Simulation summary

crystal	space group	system	experiment	functional	remark	volume [Å3/atom]
ZnGeAs2	C2	-	ZnGeAs2 (I-42d): volume = 22.40 Å³/atom (diffraction)	PBEsol	-	22.4
K2PuBr6	C2/m	-	-	r2SCAN+U	-	36.0
RbPd2P2	P4/mmm	-	-	r2SCAN	-	22.8
TbAgS2	R-3m	-	-	PBEsol	-	20.2
CaGaAlSi	Cmcm	-	-	r2SCAN	-	20.1
magnesiocoulsonite (MgV2O4)	-	(001) in-plane biaxial strain of +2%	unstrained MgV2O4 (Fd-3m): volume = 10.66 Å³/atom (diffraction)	r2SCAN	not the ground state	10.5
La2MgGa3	Fmmm	-	-	r2SCAN	-	24.9
HfZr5Ga3N3	Cm	-	-	r2SCAN	-	16.0
Fe32Ge16Si16N	Immm	spin-restricted	-	r2SCAN	-	10.9
Ca2Ni3	P-3m1	-	-	PBEsol	-	21.7
CaAlGeH	P4/nmm	-	-	r2SCAN	-	17.3
BaY2Si6	R-3m	-	-	r2SCAN-L	-	20.9
C14H8N2S2	P2_1/c	-	-	r2SCAN+rVV10	-	10.7
RbK2CeF8	I-4m2	-	-	r2SCAN	-	18.3
Ni3RuSi2	Pmc2_1	-	-	r2SCAN	-	11.4
YRuIrB2	I-4m2	-	-	r2SCAN	-	14.4
WTa3	Immm	-	-	PET-OMAD-S (machine-learned potential)	-	17.0
Mg4SnZnO6	P-3m1	-	-	vdW-DF3-opt2	-	10.5
V3PN	Cmcm	-	-	PBEsol	-	10.8
CsBaBi	P-62m	-	-	r2SCAN+rVV10	-	48.5
CdInMoO4	Imma	-	-	r2SCAN+U	-	13.6
Nb3IrPt2	P4/mmm	-	-	r2SCAN	-	16.1
InGaPAs	Pmm2	-	-	HSE06	-	24.2
strontium amide	I4_1/amd	-	volume = 11.58 Å³/atom (diffraction)	r2SCAN	-	11.8
MgAg4Zn2Ga2	C2/m	-	-	r2SCAN	-	16.5
KTaO3	Pm-3m	-	volume = 12.69 Å³/atom (298 K, diffraction)	B3LYP	-	13.0
Cr2Ir	Fd-3m	-	-	r2SCAN	-	12.2
HfZrSnSe6	P312	-	-	vdW-DF-C09	-	24.7
Ru2CuAl	P4/mmm	-	-	LDA	-	12.5
Sr3Ag2Bi4	C2/m	-	-	r2SCAN+rVV10	-	31.1
Pb3ZrTiRuO9	Amm2	-	-	PBEsol	-	12.9
Pd2AuIn2	P3m1	-	-	SG4	-	18.9